Compound	Space group	System	Functional	Result	measured
BiCl$_{6}$KMg	#149	-	B3PW91	calculated smallest direct gap 5.411 eV	-
SrV2O6	C2/m	at 4 GPa	DD-r2SCANH	calculated smallest direct gap 4.701 eV	-
AuCdKTe$_{2}$	#13	-	AM05	calculated smallest direct gap 2.021 eV	-
Mg$_{5}$SSe$_{4}$	#71	at 2 GPa	DD-RSH-CAM	calculated smallest direct gap 3.123 eV	-
N$_{2}$OTi$_{2}$(010) surface	#36	6.0 Å film	N12-SX	calculated smallest direct gap 3.377 eV	-
O$_{4}$TaY	#36	+1.5% uniaxial strain along [001]	HSE06	calculated smallest direct gap 5.284 eV	unstrained O4TaY (C2/c): band gap 5.0 eV (transmittance)
Cs$_{3}$CuPRb$_{2}$Sb	#160	-	HSE06	calculated smallest direct gap 1.900 eV; hole mass (harmonic mean over directions) 1.131 m_e	-
BaO$_{8}$P$_{2}$Si	#12	at 6 GPa	GW (G0W0 from HSE06)	calculated smallest direct gap 8.998 eV	-
Cl$_{2}$IRb	#194	-	LDA	calculated smallest direct gap 2.043 eV	-
Cl$_{4}$I$_{2}$K$_{2}$Te	#139	at 4.5 GPa	r2SCAN+D3(BJ)-ATM	calculated smallest direct gap 2.182 eV	-
chalcopyrite MgN$_{2}$Si	#122	+2.4% biaxial strain in the (001) plane	LAK	calculated smallest direct gap 4.690 eV	MgN2Si (Pna21): smallest direct gap 6.35 eV (film, optical transmittance)
HgS$_{4}$Zn$_{3}$	#160	-	r2SCANh	calculated smallest direct gap 1.850 eV	-
MgTe$_{4}$Zn$_{3}$	#215	-1.5% biaxial strain in the (110) plane	GW (G0W0 from PBE)	calculated smallest direct gap 2.231 eV	unstrained MgTe4Zn3 (alloy, F-43m): band gap 2.4 eV (UV-vis-NIR transmittance)
C$_{4}$H$_{11}$NO$_{2}$Te	#31	at 3 GPa	M11	calculated smallest direct gap 8.836 eV	-
CsHO	#36	-	DD-r2SCANH	calculated smallest direct gap 7.491 eV	-
CaS$_{5}$Se$_{3}$Zn$_{7}$	#156	-	HSE06	calculated smallest direct gap 2.413 eV	-